NaCuO (space group I4/mmm) / DFT (r2SCAN) / lattice thermal conductivity along a at 300 K by the Boltzmann equation in r2SCAN: 5.21 W/(m K) / lattice thermal conductivity along b at 300 K by the Boltzmann equation in r2SCAN: 5.21 W/(m K) / lattice thermal conductivity along c at 300 K by the Boltzmann equation in r2SCAN: 5.08 W/(m K) / free path beyond which half of the heat is carried at 300 K by the Boltzmann equation in r2SCAN: 28.1 nm / mean lattice thermal conductivity with one isotope of each element at 300 K by the Boltzmann equation in r2SCAN: 5.21 W/(m K) / share of the heat-carrying phonons' scattering that is by four-phonon collisions at 300 K by the Boltzmann equation in r2SCAN: 10.5 %
ScMo₂O₆ (space group P2₁/c) / DFT (r2SCAN) (remark: without scattering by electrons) / lattice thermal conductivity along a at 300 K by the Boltzmann equation in r2SCAN: 10.71 W/(m K) / lattice thermal conductivity along b at 300 K by the Boltzmann equation in r2SCAN: 11.16 W/(m K) / lattice thermal conductivity along c at 300 K by the Boltzmann equation in r2SCAN: 12.50 W/(m K) / mean lattice thermal conductivity with one isotope of each element at 300 K by the Boltzmann equation in r2SCAN: 11.68 W/(m K) / lattice thermal conductivity in its best direction at 300 K by the Boltzmann equation in r2SCAN: 12.84 W/(m K)
Ga7AlSb8 (space group F-43m) / r2SCAN+rVV10 / lattice thermal conductivity along a at 300 K by the Boltzmann equation in r2SCAN: 35.47 W/(m K) / lattice thermal conductivity along b at 300 K by the Boltzmann equation in r2SCAN: 35.47 W/(m K) / lattice thermal conductivity along c at 300 K by the Boltzmann equation in r2SCAN: 35.47 W/(m K) / free path beyond which half of the heat is carried at 300 K by the Boltzmann equation in r2SCAN: 669.4 nm / mean lattice thermal conductivity with one isotope of each element at 300 K by the Boltzmann equation in r2SCAN: 36.22 W/(m K) / share of the heat-carrying phonons' scattering that is by four-phonon collisions at 300 K by the Boltzmann equation in r2SCAN: 19.0 %
Bi₂GeO₅ (space group Cmc2₁) / DFT (r2SCAN) / lattice thermal conductivity along a at 300 K by the Boltzmann equation in r2SCAN: 1.07 W/(m K) / lattice thermal conductivity along b at 300 K by the Boltzmann equation in r2SCAN: 1.45 W/(m K) / lattice thermal conductivity along c at 300 K by the Boltzmann equation in r2SCAN: 1.90 W/(m K) / free path beyond which half of the heat is carried at 300 K by the Boltzmann equation in r2SCAN: 5.2 nm / mean lattice thermal conductivity with one isotope of each element at 300 K by the Boltzmann equation in r2SCAN: 1.48 W/(m K) / share of the heat-carrying phonons' scattering that is by four-phonon collisions at 300 K by the Boltzmann equation in r2SCAN: 19.6 %
β-Zr₂N₂S / DFT (r2SCAN) / lattice thermal conductivity along a at 300 K by the Boltzmann equation in r2SCAN: 22.34 W/(m K) / lattice thermal conductivity along b at 300 K by the Boltzmann equation in r2SCAN: 22.34 W/(m K) / lattice thermal conductivity along c at 300 K by the Boltzmann equation in r2SCAN: 11.65 W/(m K) / free path beyond which half of the heat is carried at 300 K by the Boltzmann equation in r2SCAN: 36.8 nm / mean lattice thermal conductivity with one isotope of each element at 300 K by the Boltzmann equation in r2SCAN: 19.65 W/(m K) / share of the heat-carrying phonons' scattering that is by four-phonon collisions at 300 K by the Boltzmann equation in r2SCAN: 2.8 %
δ′-SrSiO₃ / DFT (r2SCAN) / lattice thermal conductivity along a at 300 K by the Boltzmann equation in r2SCAN: 2.36 W/(m K) / lattice thermal conductivity along b at 300 K by the Boltzmann equation in r2SCAN: 2.23 W/(m K) / lattice thermal conductivity along c at 300 K by the Boltzmann equation in r2SCAN: 2.26 W/(m K) / free path beyond which half of the heat is carried at 300 K by the Boltzmann equation in r2SCAN: 24.1 nm / mean lattice thermal conductivity with one isotope of each element at 300 K by the Boltzmann equation in r2SCAN: 2.21 W/(m K) / share of the heat-carrying phonons' scattering that is by four-phonon collisions at 300 K by the Boltzmann equation in r2SCAN: 12.0 %
GeS (space group Cmcm) / r2SCAN+D4 / lattice thermal conductivity along a at 300 K by the Boltzmann equation in r2SCAN: 14.54 W/(m K) / lattice thermal conductivity along b at 300 K by the Boltzmann equation in r2SCAN: 1.11 W/(m K) / lattice thermal conductivity along c at 300 K by the Boltzmann equation in r2SCAN: 9.97 W/(m K) / share of the heat-carrying phonons' scattering that is by four-phonon collisions at 300 K by the Boltzmann equation in r2SCAN: 34.2 % / free path beyond which half of the heat is carried at 300 K by the Boltzmann equation in r2SCAN: 28.9 nm / mean lattice thermal conductivity with one isotope of each element at 300 K by the Boltzmann equation in r2SCAN: 8.90 W/(m K) [measured: GeS (Pnma): thermal conductivity = 2 W/(m K) (single crystal, 298 K, approximate)]
chalcopyrite CuAlTe₂ / r2SCAN+rVV10 / lattice thermal conductivity along a at 300 K by the Boltzmann equation in r2SCAN: 11.06 W/(m K) / lattice thermal conductivity along b at 300 K by the Boltzmann equation in r2SCAN: 11.06 W/(m K) / lattice thermal conductivity along c at 300 K by the Boltzmann equation in r2SCAN: 10.71 W/(m K) / free path beyond which half of the heat is carried at 300 K by the Boltzmann equation in r2SCAN: 198.5 nm / mean lattice thermal conductivity with one isotope of each element at 300 K by the Boltzmann equation in r2SCAN: 11.20 W/(m K) / share of the heat-carrying phonons' scattering that is by four-phonon collisions in r2SCAN with dispersion forces at 300 K: 17 % [measured: thermal conductivity = 0.0325 W/(cm K), or 3.25 W/(m K) (chalcopyrite), thermal conductivity = 5.6 W/(m K) (300 K, less the electrons' part)]
zinc-blende CdS (space group F4̄3m) / r2SCAN+rVV10 / lattice thermal conductivity along a at 300 K by the Boltzmann equation in r2SCAN: 12.83 W/(m K) / lattice thermal conductivity along b at 300 K by the Boltzmann equation in r2SCAN: 12.83 W/(m K) / lattice thermal conductivity along c at 300 K by the Boltzmann equation in r2SCAN: 12.83 W/(m K) / free path beyond which half of the heat is carried at 300 K by the Boltzmann equation in r2SCAN: 140.6 nm / mean lattice thermal conductivity with one isotope of each element at 300 K by the Boltzmann equation in r2SCAN: 13.51 W/(m K) / share of the heat-carrying phonons' scattering that is by four-phonon collisions at 300 K by the Boltzmann equation in r2SCAN: 34.9 % [measured: CdS (greenockite, P63mc): thermal conductivity = 14 W/(m K) (in the basal plane), thermal conductivity = 16 W/(m K) (along c)]